We ran r2SCAN with the coupling to phonons on C15 LaMg2 in Fd-3m and found that its r2SCAN Sommerfeld coefficient is 7.96 mJ/(mol K²). As measured, it has a Sommerfeld coefficient of 12.69 mJ/(mol K²). When La6Zn2N in P21/c is calculated with DFT-r2SCAN, the convex hull distance ΔE_hull is 54 meV atom⁻¹, the cohesive energy per atom is 3.95 eV/atom, the electronic density of states at the Fermi level N(EF) is 0.77 per eV per atom, the bare electronic specific heat coefficient γ is 16.29 mJ/(mol K²) and the calculated density is 6.11 g cm⁻³. When CsNa2(CO3)2 in C2/m is calculated with DFT-r2SCAN, the convex hull distance ΔE_hull is 55 meV atom⁻¹, the cohesive energy per atom is 4.88 eV/atom, the electronic density of states at the Fermi level N(EF) is 0.42 per eV per atom, the bare electronic specific heat coefficient γ is 11.0 mJ/(mol K²) and the calculated density is 2.97 g cm⁻³. When the (110) surface of ZrIrPdAl in F-43m (6.7 Å film) is calculated with PBEsol+DMFT, the electronic specific-heat coefficient γ is 5.864 mJ/(mol K²). When InZr2S4 in P2/m is calculated with r2SCAN+rVV10, the convex hull distance ΔE_hull is 43 meV atom⁻¹, the cohesive energy per atom is 5.35 eV/atom, the electronic density of states at the Fermi level N(EF) is 0.35 per eV per atom, the bare electronic specific heat coefficient γ is 5.74 mJ/(mol K²) and the calculated density is 4.01 g cm⁻³. When B20-type manganese monogermanide (MnGe) (-2% isotropic strain within the (111) plane) is calculated with PBEsol+DMFT, the electronic specific-heat coefficient γ is 17.762 mJ/(mol K²). Experiment gives unstrained MnGe (P213) a Sommerfeld coefficient of 16 mJ/(mol K²). We ran DFT-r2SCAN on CaTi5O11 in Pnma and found that its S_vib(50 K) is 12 J/(mol K), its S_vib(100 K) is 58 J/(mol K), its S_vib(200 K) is 182 J/(mol K), its S_vib(298 K) is 294 J/(mol K), its S_vib(600 K) is 546 J/(mol K) and its S_vib(1000 K) is 750 J/(mol K). When In2TaO5 in P-1 is calculated with PET-MAD, harmonic, at constant volume, on a structure that the potential relaxed and DFT didn't, the lattice specific heat Cv at 298 K (harmonic phonons, ML potential) is 156.0 J/(mol K).